BaMn2Fe4O11 [Cc] by r²SCAN+U → first-order pressure coefficient of the electronic gap -5.6 meV/GPa, computed dE_g/d ln V 0.89 eV, computed hydrostatic deformation potential of the lowest direct gap (dE/d ln V) -0.55 eV, d ln μ/d ln V of the magnetic moment μ 0.19, K 159 GPa
monoclinic CuZn₂IrO₆ [P2₁/c] by r2SCAN → first-order pressure coefficient of the electronic gap -1.9 meV/GPa, computed dE_g/d ln V 0.26 eV, computed hydrostatic deformation potential of the lowest direct gap (dE/d ln V) 0.58 eV, d ln μ/d ln V of the magnetic moment μ 0.68, K 138 GPa
cubic BaSrBiSbO₆ [F4̄3m] by r2SCAN → first-order pressure coefficient of the electronic gap 12.1 meV/GPa, computed dE_g/d ln V -1.66 eV, computed hydrostatic deformation potential of the lowest direct gap (dE/d ln V) -2.94 eV, K 136 GPa
orthorhombic ErCuS₂ [Pnma] by r2SCAN (remark: 4f levels left out) → first-order pressure coefficient of the electronic gap -17.3 meV/GPa, computed dE_g/d ln V 1.39 eV, computed hydrostatic deformation potential of the lowest direct gap (dE/d ln V) 0.58 eV, K 80.3 GPa
LaGaO3 [I4/mcm] by r2SCAN → first-order pressure coefficient of the electronic gap -1.1 meV/GPa, computed dE_g/d ln V 0.21 eV, computed hydrostatic deformation potential of the lowest direct gap (dE/d ln V) 0.79 eV, K 192 GPa; vs observed: LaGaO3 (Pnma): bulk modulus 165 GPa (second-order Birch-Murnaghan fit to published V-P data)
monoclinic PbSe₂ [C2/m] by r²SCAN+rVV10 → first-order pressure coefficient of the electronic gap 58.0 meV/GPa, computed dE_g/d ln V -1.43 eV, computed hydrostatic deformation potential of the lowest direct gap (dE/d ln V) -1.68 eV, K 24.7 GPa
rhombohedral LaFeO3 [R-3c] by r²SCAN+U → first-order pressure coefficient of the electronic gap -4.1 meV/GPa, computed dE_g/d ln V 0.74 eV, computed hydrostatic deformation potential of the lowest direct gap (dE/d ln V) 0.74 eV, d ln μ/d ln V of the magnetic moment μ 0.12, K 180 GPa; vs observed: LaFeO3 (Pnma): bulk modulus 172 GPa (high-pressure diffraction)
MnMoF5 [C2/c] by r²SCAN+U → first-order pressure coefficient of the electronic gap -7.7 meV/GPa, computed dE_g/d ln V 0.51 eV, computed hydrostatic deformation potential of the lowest direct gap (dE/d ln V) -2.05 eV, d ln μ/d ln V of the magnetic moment μ 0.06, K 66.0 GPa
orthorhombic Ca₃Ga₂As₄ [Pnnm] by r2SCAN → first-order pressure coefficient of the electronic gap -7.8 meV/GPa, computed dE_g/d ln V 0.38 eV, computed hydrostatic deformation potential of the lowest direct gap (dE/d ln V) 0.38 eV, K 48.9 GPa
orthorhombic ZnFeRhO₄ [Imma] by r²SCAN+U → first-order pressure coefficient of the electronic gap -2.7 meV/GPa, computed dE_g/d ln V 0.53 eV, computed hydrostatic deformation potential of the lowest direct gap (dE/d ln V) 0.43 eV, d ln μ/d ln V of the magnetic moment μ 0.04, K 192 GPa
monoclinic Mg₃(PO₄)₂·8H₂O [C2/c] by r²SCAN+rVV10 → first-order pressure coefficient of the electronic gap 107 meV/GPa, computed dE_g/d ln V -5.54 eV, computed hydrostatic deformation potential of the lowest direct gap (dE/d ln V) -5.54 eV, K 51.7 GPa
tetragonal Sr₃Fe₂O₅Br₂ [I4/mmm] by r²SCAN+U+rVV10 → first-order pressure coefficient of the electronic gap 4.1 meV/GPa, computed dE_g/d ln V -0.17 eV, computed hydrostatic deformation potential of the lowest direct gap (dE/d ln V) -0.28 eV, d ln μ/d ln V of the magnetic moment μ 0.02, K 42.0 GPa
Ca2CrF8 [P-1] by r²SCAN+U → first-order pressure coefficient of the electronic gap -5.2 meV/GPa, computed dE_g/d ln V 0.38 eV, computed hydrostatic deformation potential of the lowest direct gap (dE/d ln V) 0.33 eV, d ln μ/d ln V of the magnetic moment μ 0.06, K 73.1 GPa
tetragonal CaCu₂GeSe₄ [I4̄2m] by r2SCAN → first-order pressure coefficient of the electronic gap 85.8 meV/GPa, computed dE_g/d ln V -4.19 eV, computed hydrostatic deformation potential of the lowest direct gap (dE/d ln V) -5.05 eV, K 48.9 GPa
monoclinic ZnC₄N₂H₄I₂ [P2₁/m] by r²SCAN+rVV10 → first-order pressure coefficient of the electronic gap -69.5 meV/GPa, computed dE_g/d ln V 0.81 eV, computed hydrostatic deformation potential of the lowest direct gap (dE/d ln V) 0.81 eV, K 11.6 GPa
RbSb [P21/c] by r²SCAN+rVV10 → first-order pressure coefficient of the electronic gap 54.9 meV/GPa, computed dE_g/d ln V -0.89 eV, computed hydrostatic deformation potential of the lowest direct gap (dE/d ln V) -1.08 eV, K 16.3 GPa
orthorhombic AuInS₂ [Ibam] by r²SCAN+rVV10 → first-order pressure coefficient of the electronic gap -149 meV/GPa, computed dE_g/d ln V 3.99 eV, computed hydrostatic deformation potential of the lowest direct gap (dE/d ln V) 3.64 eV, K 26.8 GPa
tetragonal Ag₂FeGeS₄ [I4̄2m] by r2SCAN → first-order pressure coefficient of the electronic gap -11.9 meV/GPa, computed dE_g/d ln V 0.78 eV, computed hydrostatic deformation potential of the lowest direct gap (dE/d ln V) -0.33 eV, d ln μ/d ln V of the magnetic moment μ 0.14, K 65.2 GPa
orthorhombic ordered Mg₀.₅Hg₀.₅S [Pna2₁] by r2SCAN → first-order pressure coefficient of the electronic gap 50.4 meV/GPa, computed dE_g/d ln V -2.96 eV, computed hydrostatic deformation potential of the lowest direct gap (dE/d ln V) -2.96 eV, K 58.8 GPa
monoclinic Cs(H₃PO₄)(H₂PO₄) [P2₁/c] by r2SCAN → first-order pressure coefficient of the electronic gap 230 meV/GPa, computed dE_g/d ln V -3.71 eV, computed hydrostatic deformation potential of the lowest direct gap (dE/d ln V) -3.99 eV, K 16.1 GPa
triclinic C₁₂H₂₄CdCl₆N₄O₂ [P1̄] by r²SCAN+rVV10 → first-order pressure coefficient of the electronic gap -16.5 meV/GPa, computed dE_g/d ln V 0.30 eV, computed hydrostatic deformation potential of the lowest direct gap (dE/d ln V) 0.08 eV, K 18.0 GPa
monoclinic C₁₄H₁₈Ag₂Br₄N₂ [P2₁/c] by r²SCAN+rVV10 → first-order pressure coefficient of the electronic gap 109 meV/GPa, computed dE_g/d ln V -1.31 eV, K 12.0 GPa
rhombohedral Ca₃Nb₄O₁₂F₂ [R3̄m] by r2SCAN → first-order pressure coefficient of the electronic gap 19.3 meV/GPa, computed dE_g/d ln V -2.61 eV, computed hydrostatic deformation potential of the lowest direct gap (dE/d ln V) -2.46 eV, K 135 GPa
zeolite SSZ-24 (SiO2) [P6/mcc] by r2SCAN → first-order pressure coefficient of the electronic gap 39.4 meV/GPa, computed dE_g/d ln V -2.62 eV, computed hydrostatic deformation potential of the lowest direct gap (dE/d ln V) -2.62 eV, K 66.4 GPa; vs observed: SiO2 (amorphous, vitreous silica): bulk modulus 37.4 GPa (298 K)